Simulation summary

GGA-PBEsol run on ZnSnSb2 (zinc tin antimonide) (I-42d) finished: cell length a = 6.275 Å, lattice parameter c = 12.610 Å [observed: a = 6.273, c = 12.546 Å (chalcopyrite, 298 K)]
HSE run on CuAu-ordered CuInTe2 (P-4m2) finished: computed E_g (direct) = 0.87 eV, computed SOC-corrected band gap = 0.63 eV, computed minimum vertical band gap in the presence of SOC = 0.63 eV [observed: CuInTe2 (I-42d): band gap = 1.0 eV, band gap = 0.95 eV]